Calculated properties

With r²SCAN+rVV10, we obtain for zircon-type LuVO4 (I41/amd) (+2.4% biaxial strain in the (001) plane) an average volume per atom of 13.1 Å3/atom. In the lab, unstrained LuVO4 (I41/amd) shows a volume of 12.80 Å³/atom (298 K, diffraction).

With DFT (r2SCAN), we obtain for In1 Ni1 Rh1 Ti1 (F$\bar{4}$3m) an average volume per atom of 14.9 Å3/atom.